formula	symmetry	system	method	remark	result	experiment
TiCo4BeGa2	P4/mmm	-	r2SCAN, harmonic	-	lowest zone-center optical phonon frequency from r2SCAN (imaginary modes shown as negative) 141 1/cm; r2SCAN wavenumber of the highest optical mode at Γ excluding the non-analytical term 386 1/cm; r2SCAN minimum phonon frequency ω_min over cell-doubling modes (< 0 if imaginary) 100 1/cm; r²SCAN minimum phonon frequency (negative if imaginary, otherwise set to 0) 0 1/cm; max. phonon freq. (r2SCAN) 394 1/cm; phonon DOS centroid (r2SCAN) 240 1/cm	-
Ba2 Sn1 Zn2	C2/c	-	DFT (r2SCAN)	-	computed Eg 0.00 eV	-
Au1 Na3 O2	P4_2/mnm	Mn dopant on an Au site, 1-in-8 replacement	hybrid DFT (HSE06)	-	substitution energy -1.07 eV	-
Cd2 K2 Se2 Te1	C2/m	-	r2SCAN+rVV10	-	effective mass of electrons 0.23 m0	-
AgGaTe2	I-42d	-	SOGGA	-	cell volume per atom 29.4 A^3/atom	volume 29.51 Å³/atom (diffraction)
IrO2	P42/mnm	-2% uniaxial strain along [100]	hybrid DFT (HSE06)	-	cell volume per atom 10.4 A^3/atom	unstrained IrO2 (P42/mnm): volume 10.68 Å³/atom (diffraction)
Cu1 O8 W2 Y1	P-1	Mg dopant on an Y site, under the most favorable growth conditions for the defect	r2SCAN with HSE06 band edges	further charges may be stable	formation energy at the VBM for charge state 0 0.77 eV; formation energy at the VBM for charge state -1 1.21 eV	-
Ag1 Ca2 La1	P4mm	-	DFT (r2SCAN)	-	formation energy -0.12 eV atom⁻¹	-
Hf1 O6 Pb2 Zr1	Amm2	superlattice with a 2 + 2 repeat	DFT (r2SCAN)	-	hole effective mass mh* harmonically averaged over directions 0.601 m0	-
(113) Be3 Ru4 Si1 surface	P4/mmm	-	DFT (r2SCAN)	-	surface energy γ 2.57 J/m^2	-
baddeleyite (zirconia)	-	Hf dopant on a Zr site neighboring a Ge dopant on a Zr site	DFT (r2SCAN)	-	metastable (-/0) CTL above the VBM 3.23 eV; metastable (2-/-) CTL above the VBM 2.84 eV	-
Al3 Co1 Ni2	P4/mmm	-	DFT (r2SCAN)	-	unscreened plasma frequency 6.11 eV; root-mean-square Fermi velocity 7.01 ×10⁵ m/s; ρλ 9.53 ×10⁻¹⁶ Ω m²; minimum plasma frequency 5.16 eV; ħω_p (max) 6.54 eV; ρλ product along the best axis 8.19 ×10⁻¹⁶ Ω m²	-
Mg2Pt9Ru	P4/mmm	-	hybrid DFT (HSE06)	-	computed Eg 0.00 eV	-
TiP2O6F2	P-3	at 1.5 GPa	CAM-B3LYP	-	computed lowest direct bandgap 7.673 eV	-
As2 Ca1 Cs2 Yb1	P-4m2	-	r2SCAN+rVV10	-	n(Cs 5p) per atom summed over filled states 5.9; mean energy of the filled cesium 5p states measured from the Fermi level -11.12 eV; n(Yb 5d) per atom summed over filled states 1.6; n(Yb 4f) per atom summed over filled states 13.9; n(As 4s) per atom summed over filled states 1.6	-
Ga1 Ni1 Yb1	Pnma	-	DFT (PBEsol)	-	N(E) within ~0.4 eV of EF 3.472 states/eV per atom	-